Computed values

Task: estimate the r2SCAN+rVV10 result for Ru(0001) on TaSi2(0001) (C40 structure).
Answer: interfacial distance 1.99 Å

Q: What does r2SCAN give for YFeSi (yttrium iron silicide) [P4/nmm]?
A: The average on-site force constant of Y is 121 N/m, the average on-site force constant of Fe is 120 N/m and the average on-site force constant of Si is 140 N/m.

Task: estimate the r2SCAN result for Sc3AgN (scandium silver nitride) [Pm-3m].
Answer: net spin moment 0.23 μB per atom

Task: estimate the r2SCAN+rVV10 result for Sn(OH)Cl [C2/m].
Answer: Sn 5s orbital occupancy per atom 1.8, band center ε_5s − E_VBM of occupied Sn states -4.21 eV, Sn 5p orbital occupancy per atom 1.1, band center ε_5p − E_VBM of occupied Sn states -3.44 eV, O 2p orbital occupancy per atom 5.0 and band center ε_2p − E_VBM of occupied O states -4.96 eV

Q: What does r2SCAN+rVV10 give for KLiNpTe3 (potassium lithium neptunium telluride) [P21/m]?
A: The spacing between the uppermost valence band and the next one of like spin is 0.01 eV.

Task: estimate the Boltzmann equation in PET-OMat, on a structure that the potential relaxed and DFT didn't result for Sr3MgZn2Mn2Pt4O18 [C2/m] (temperature: 300).
Answer: average κ_L at 300 K (MLIP, BTE) 5.12 W/m-K, largest eigenvalue of the κ_l tensor at 300 K (MLIP + BTE) 6.89 W/m-K, Boltzmann-transport lattice thermal conductivity κ_l along the poorest-conducting direction at 300 K from a machine-learned force field 1.95 W/m-K, κ_L,max/κ_L,min at 300 K (MLIP, BTE) 3.53, average isotopically pure lattice thermal conductivity at 300 K (BTE, machine-learning potential) 5.17 W/m-K and MLIP-predicted mean relative line width of the phonon modes at 300 K from the Peierls-Boltzmann equation 1.91 %

Q: What does PBEsol give for AgSbTe2 [Amm2]?
A: The density of states within about 0.2 eV of the Fermi energy is 0.428 states/eV per atom, the mean Fermi speed is 6.573 10⁵ m/s, the Voigt–Reuss–Hill shear modulus is 19.89 GPa, the isotropic Young's modulus in the Voigt–Reuss–Hill (VRH) scheme is 53.83 GPa, the isotropic Poisson ratio (VRH) is 0.353 and the polycrystalline longitudinal sound velocity is 3.402 km/s.
As measured, AgSbTe2 (alloy, Fm-3m) has a longitudinal speed of sound of 2.758 km/s (97% dense, ultrasonic pulse-echo).

Q: What does r2SCAN+rVV10 and r2SCAN give for Mg2HgTe3 [Cc]?
A: The most intense Raman peak is 120 cm^-1, the percentage of the total Raman spectral area in the strongest line is 20, the Raman scattering efficiency S of the strongest mode is 320 ×10⁻⁹ per cm per sr, the total Raman efficiency S_tot is 1600 ×10⁻⁹ per cm per sr and the Tr(ε_∞)/3 is 6.59.

Task: estimate the r2SCAN result for CoO (cobalt oxide) [R-3m].
Answer: minimum spin-wave velocity 22 km/s

Task: estimate the r2SCAN result for Y4SiPTeSe [Imma] (C2/m configuration, 50% heteroatomic pairs).
Answer: density of states within about 0.4 eV of the Fermi energy 0.267 states/eV per atom and ΔE relative to the P2/m configuration 2.103 meV per atom

Q: What does r2SCAN+U give for MgCoFe2Ti3(PO4)6 [P1]?
A: The magnetic moment at the Co site is 2.59 Bohr magnetons.

Task: estimate the r2SCAN result for the (10-10) surface of LaYNi2P2 (lanthanum yttrium nickel phosphide) [P-3m1] (top layer Ni (out of NiP), then P (out of NiP) and LaY).
Answer: outward relaxation of surface Ni atoms relative to the slab center -0.33 Å

Q: What does r2SCAN+rVV10 give for K3MgIn3Br8 (potassium magnesium indium bromide) [R-3m]?
A: The electric field gradient V_zz at K is 1.19 ×10²¹ V/m², the asymmetry parameter η of the K EFG tensor is 0.54, the absolute value of the nuclear quadrupole coupling constant of potassium is 1.73 MHz, the position of the highest-frequency peak in the potassium NQR spectrum is 0.908 MHz, the electric field gradient V_zz at Mg is -0.029 ×10²¹ V/m² and the asymmetry parameter η of the Mg EFG tensor is 0.00.

Q: What does r2SCAN+rVV10 give for La6PtAs2 (lanthanum platinum arsenide) [P-62m]?
A: The ⟨V_Bader⟩(La) is 26.5 Å^3, the ⟨V_Bader⟩(Pt) is 31.6 Å^3 and the ⟨V_Bader⟩(As) is 31.9 Å^3.

Q: What does r2SCAN with HSE06 band edges give for aluminum on the magnesium site (Al_Mg) in Mg2SnGeN4 [Pmn21] (host decomposition products as atomic reservoirs)?
A: The midgap formation energy is -0.05 eV.

Task: estimate the r2SCAN result for phosphorus on the sulfur site (P_S) (site 3 of 5) in Mg4Zn4S5Te3 [P3m1] (on 1 of 15 sublattice sites) (remark: doubtful).
Answer: total spin magnetic moment of the cell 0.250 Bohr magnetons and largest local magnetic moment (spin contribution) 0.041 Bohr magnetons